## CoMg2N4P [I-42m, tetragonal]
PBEsol results
volume: 10.9 Å³ per atom

## Ag2La2Sn3 [Cmcm, orthorhombic]
r2SCAN results
volume: 26.4 Å³ per atom

## C12H8Cl2N2 [P21/c, monoclinic]
r2SCAN+rVV10 results
volume: 10.6 Å³ per atom
expt.: volume 11.27 Å³/atom (298 K, diffraction)

## Cl6Fr2KMo [Fm-3m, cubic]
r2SCAN+U+rVV10 results
volume: 31.5 Å³ per atom

## La4Ge5Si2 [P2/m]
r2SCAN results
volume: 23.9 Å³ per atom

## AgPS [Pnma, orthorhombic]
WC results
volume: 20.2 Å³ per atom

## GeSeSn4Te4 [R3m, rhombohedral]
HSE06+D3 results
volume: 28.9 Å³ per atom

## HfAu4 [I4/m]
MS1 results
volume: 17.2 Å³ per atom

## B6Ba2MgO12 [R-3, rhombohedral]
r2SCAN results
volume: 11.4 Å³ per atom
expt.: volume 11.57 Å³/atom (293 K, diffraction)

## AsAuC2Nb4 [P-6m2, hexagonal]
r2SCAN results
volume: 14.7 Å³ per atom

## paraelectric Al2BaO4
rigid-ion Morse (force field) results
volume: 14.8 Å³ per atom
expt.: volume 14.88 Å³/atom (diffraction)

## Be2Cs2PbSe4 [C2/m, monoclinic]
r2SCAN+rVV10 results
volume: 27.9 Å³ per atom